Simulation summary

We ran PBE on B2 ScPt in Pm-3m and found that its formation enthalpy is -1.21 eV per atom. As measured, it has a formation enthalpy of -209.6 kJ/mol, or -1.086 eV/atom.
We ran r2SCAN on U4As3N4 in Amm2 and found that its magnetic moment per atom is 0.54 μB per atom.